| Compound | Space group | Case | Theory | Result | expt. |
|---|---|---|---|---|---|
| gamma-molybdenum monocarbide | - | +3% (10-10) biaxial strain | PET-OMAD-S (machine-learned potential) | lowest optical phonon frequency at Γ (imaginary shown as negative) 512.4 cm-1 | - |
| Cs2AgRhCl6 | P-3m1 | - | DFT-PBEsol | lowest optical phonon frequency at Γ (imaginary shown as negative) 41.31 cm-1; one-third of the trace of the high-frequency dielectric tensor 3.421; direction-averaged n(0) 1.850 | - |
| chalcostibite CuSbS2 | Pnma | -1% biaxial strain in the (001) plane | DFT-PBEsol | lowest optical phonon frequency at Γ (imaginary shown as negative) 30.36 cm-1; orientation-averaged phonon thermal conductivity at 300 K 3.327 W/mK; directionally averaged lattice thermal conductivity at 300 K without isotope scattering 3.339 W/mK | unstrained CuSbS2 (Pnma): thermal conductivity 1.5 W/(m K) (300 K) |
| magnesite (magnesium carbonate) | - | -1.5% [1-100] uniaxial strain | DFT-PBEsol | lowest optical phonon frequency at Γ (imaginary shown as negative) 212.1 cm-1; orientation-averaged phonon thermal conductivity at 300 K 16.31 W/mK; lattice thermal conductivity perpendicular to the c axis at 300 K 16.41 W/mK; c-axis lattice thermal conductivity at 300 K 16.11 W/mK; directionally averaged lattice thermal conductivity at 300 K without isotope scattering 16.64 W/mK | MgCO3 (R-3c): thermal conductivity 7.95 W/(m K) (polycrystal, 99% dense, 308 K, measured on a machined disk); unstrained MgCO3 (magnesite, R-3c): thermal conductivity 5.83 W/(m K) (polycrystal, 298 K), thermal conductivity 5.83 W/(m K) (polycrystal, 298 K, average over crystal orientations) |
| AlInZr2 | P4/mmm, no. 123 | -0.5% (100) biaxial strain | DFT-PBEsol | lowest optical phonon frequency at Γ (imaginary shown as negative) 104.2 cm-1 | - |
| ScAsO3 | R3m | on the lattice of YAsO3 | DFT-PBEsol | lowest optical phonon frequency at Γ (imaginary shown as negative) 149.5 cm-1; one-third of the trace of the high-frequency dielectric tensor 3.936; direction-averaged n(0) 1.984; birefringence (n_e − n_o) -0.194 | - |
| YIn2Sc2N5 | R3m, no. 160 | - | DFT-PBEsol | lowest optical phonon frequency at Γ (imaginary shown as negative) 78.82 cm-1; one-third of the trace of the high-frequency dielectric tensor 9.342; direction-averaged n(0) 3.056 | - |
| CdMgSeS | Pmm2, no. 25 | biaxially strained by -2.25% in the (001) plane, cell otherwise fixed | DFT-r2SCAN | lowest optical phonon frequency at Γ (imaginary shown as negative) 44.52 cm-1 | - |
| TaInY2O7 | Ama2, no. 40 | - | DFT-PBEsol | lowest optical phonon frequency at Γ (imaginary shown as negative) 52.92 cm-1; one-third of the trace of the high-frequency dielectric tensor 4.841; direction-averaged n(0) 2.200 | - |
| Tl4SiGe3P4 | Cm, no. 8 | - | PET-MAD-S 1.6 (machine-learned potential) | lowest optical phonon frequency at Γ (imaginary shown as negative) 31.38 cm-1 | - |
| CaB2O4 (calcium metaborate) | Cccm, no. 66 | - | DFT-r2SCAN | lowest optical phonon frequency at Γ (imaginary shown as negative) 111.8 cm-1; one-third of the trace of the high-frequency dielectric tensor 2.832; direction-averaged n(0) 1.683 | - |
| CsCaTlF4 | I4mm | - | DFT-r2SCAN | lowest optical phonon frequency at Γ (imaginary shown as negative) -64.44 cm-1; one-third of the trace of the high-frequency dielectric tensor 2.588; direction-averaged n(0) 1.609; birefringence (n_e − n_o) 0.002 | - |
| HgGeS | P3m1, no. 156 | - | BEEF-vdW | lowest optical phonon frequency at Γ (imaginary shown as negative) 19.14 cm-1 | - |
| Ca2SnO4 (calcium orthostannate) | Pbam, no. 55 | +1.5% (001) biaxial strain | DFT-HSE06 | lowest optical phonon frequency at Γ (imaginary shown as negative) 103.7 cm-1 | - |
| SnPd2Mg | Fm-3m, no. 225 | - | DFT-r2SCAN | lowest optical phonon frequency at Γ (imaginary shown as negative) 96.35 cm-1 | - |
| RhTi2 | I4/mmm, no. 139 | +0.5% (100) biaxial strain | DFT-r2SCAN | lowest optical phonon frequency at Γ (imaginary shown as negative) 171.3 cm-1 | - |
| chalcopyrite copper gallium diselenide | - | +0.5% (100) biaxial strain | HISS | lowest optical phonon frequency at Γ (imaginary shown as negative) 68.25 cm-1 | - |
| BeTe (beryllium telluride) | F-43m, no. 216 | applied [110]–[001] shear of +4.5% | DFT-r2SCAN | lowest optical phonon frequency at Γ (imaginary shown as negative) 438.4 cm-1; one-third of the trace of the high-frequency dielectric tensor 6.897; direction-averaged n(0) 2.626 | unstrained BeTe (F-43m): electronic permittivity 6.9, refractive index 2.65 (at 589 nm) |
| ZnLa2Si | Fm-3m, no. 225 | - | MACE-MPA-0 (machine-learned potential) | lowest optical phonon frequency at Γ (imaginary shown as negative) 76.21 cm-1 | - |
| BaSeBr | Immm, no. 71 | -1.5% [010] uniaxial strain | DFT-r2SCAN | lowest optical phonon frequency at Γ (imaginary shown as negative) 45.58 cm-1; one-third of the trace of the high-frequency dielectric tensor 3.630; direction-averaged n(0) 1.905 | - |
| Rb3ClBr2 | P-3m1, no. 164 | - | DFT (LDA) | lowest optical phonon frequency at Γ (imaginary shown as negative) 56.80 cm-1 | - |
| SrRaF2 | R-3m, no. 166 | - | PET-MAD-S 1.6 (machine-learned potential) | lowest optical phonon frequency at Γ (imaginary shown as negative) 68.36 cm-1 | - |
| SnAu2Mg | P4/mmm, no. 123 | - | DFT-HSE06 | lowest optical phonon frequency at Γ (imaginary shown as negative) 19.66 cm-1 | - |
| SiGe3 | R-3m | - | MACE-MPA-0 (machine-learned potential) | lowest optical phonon frequency at Γ (imaginary shown as negative) 57.99 cm-1 | - |
| BiVZr | I4/mmm, no. 139 | in the unit cell of ZrVSb | DFT-r2SCAN | lowest optical phonon frequency at Γ (imaginary shown as negative) 76.86 cm-1 | - |
| Sc3Se2S2 | C2/m, no. 12 | +3% (001) biaxial strain | DFT-HSE06 | lowest optical phonon frequency at Γ (imaginary shown as negative) 99.19 cm-1 | - |
| SrCaSb4 | P-1 | +1% biaxial strain in the (001) plane, other dimensions held | DFT-r2SCAN | lowest optical phonon frequency at Γ (imaginary shown as negative) 42.70 cm-1 | - |
| PbGe7 | P-4m2, no. 115 | - | DFT-PBEsol | lowest optical phonon frequency at Γ (imaginary shown as negative) 34.12 cm-1 | - |
| MgCdS2 | Pmn21, no. 31 | uniaxial strain ∥ [001]: +2.4%, transverse dimensions constant | DFT-PBEsol | lowest optical phonon frequency at Γ (imaginary shown as negative) 50.68 cm-1; one-third of the trace of the high-frequency dielectric tensor 5.069; direction-averaged n(0) 2.252 | - |
| SrCuPF | P4/nmm | on the lattice of SrCuAsF | DFT-r2SCAN | lowest optical phonon frequency at Γ (imaginary shown as negative) 76.82 cm-1 | - |
| PdNb2Si2 | Immm, no. 71 | -1.5% [100] uniaxial strain | PET-OMat-S (machine-learned potential) | lowest optical phonon frequency at Γ (imaginary shown as negative) 86.81 cm-1 | - |
| InGa3P3Sb | Pm | +4.5% shear strain between [010] and [100] | MACE-MPA-0 (machine-learned potential) | lowest optical phonon frequency at Γ (imaginary shown as negative) 49.90 cm-1 | - |